Computed values

r2SCAN+rVV10 gives AgBIF4 (No. 12) a calculated Eg^dir (with SOC) of 0.74 eV. r2SCAN meta-GGA gives YCuSnSe3 (P21/m) a calculated Eg^dir (with SOC) of 1.55 eV. r2SCAN+rVV10 gives KNaBa2I6 (No. 146) a calculated Eg^dir (with SOC) of 4.31 eV. r2SCAN meta-GGA gives PbHfV2O8 (No. 164) a calculated Eg^dir (with SOC) of 3.45 eV. r2SCAN+rVV10 gives TlYP2Se6 (No. 4) a calculated Eg^dir (with SOC) of 1.85 eV. r2SCAN meta-GGA gives Ra2PdO3 (No. 71) a calculated Eg^dir (with SOC) of 0.72 eV. r2SCAN+rVV10 predicts that KHg(CN)2I (Cmcm) has a calculated Eg^dir (with SOC) of 2.78 eV. r2SCAN meta-GGA gives AcH(CN2) (No. 11) a calculated Eg^dir (with SOC) of 3.99 eV. r2SCAN meta-GGA predicts that Tl2Rh2SnS6 (No. 162) has a calculated Eg^dir (with SOC) of 0.78 eV. r2SCAN+rVV10 predicts that InSb2S4Cl (No. 12) has a calculated Eg^dir (with SOC) of 1.77 eV. Experimentally, it has a band gap of 1.8 eV (UV-vis diffuse reflectance). r2SCAN+rVV10 predicts that Ag3TaS4 (P-43m) has a calculated Eg^dir (with SOC) of 2.49 eV. r2SCAN+rVV10 gives CsBiBeCl6 (No. 143) a calculated Eg^dir (with SOC) of 3.48 eV. r2SCAN+rVV10 gives Cu2HgSiTe3S (Cm) a calculated Eg^dir (with SOC) of 0.30 eV. r2SCAN+rVV10 predicts that GaTeSe2 (No. 1) has a calculated Eg^dir (with SOC) of 0.95 eV. r2SCAN+rVV10 predicts that K11In6Bi9 (P-1) has a calculated Eg^dir (with SOC) of 0.15 eV. r2SCAN+rVV10 gives Sn2WO5 (No. 14) a calculated Eg^dir (with SOC) of 2.21 eV. r2SCAN+rVV10 predicts that TlCaGeCl5 (No. 15) has a calculated Eg^dir (with SOC) of 3.81 eV. r2SCAN meta-GGA predicts that TlCuZrSe2S (No. 63) has a calculated Eg^dir (with SOC) of 0.65 eV. r2SCAN meta-GGA predicts that Pb3Ga10GeO20 (No. 12) has a calculated Eg^dir (with SOC) of 3.40 eV. r2SCAN+rVV10 gives K6CaI8 (No. 225) a calculated Eg^dir (with SOC) of 4.36 eV. r2SCAN+rVV10 predicts that KLiBiCl5 (No. 15) has a calculated Eg^dir (with SOC) of 2.84 eV. r2SCAN meta-GGA predicts that SnB5O7F3 (Cmc21) has a calculated Eg^dir (with SOC) of 5.39 eV. r2SCAN+rVV10 gives LiI2Br (No. 1) a calculated Eg^dir (with SOC) of 1.25 eV.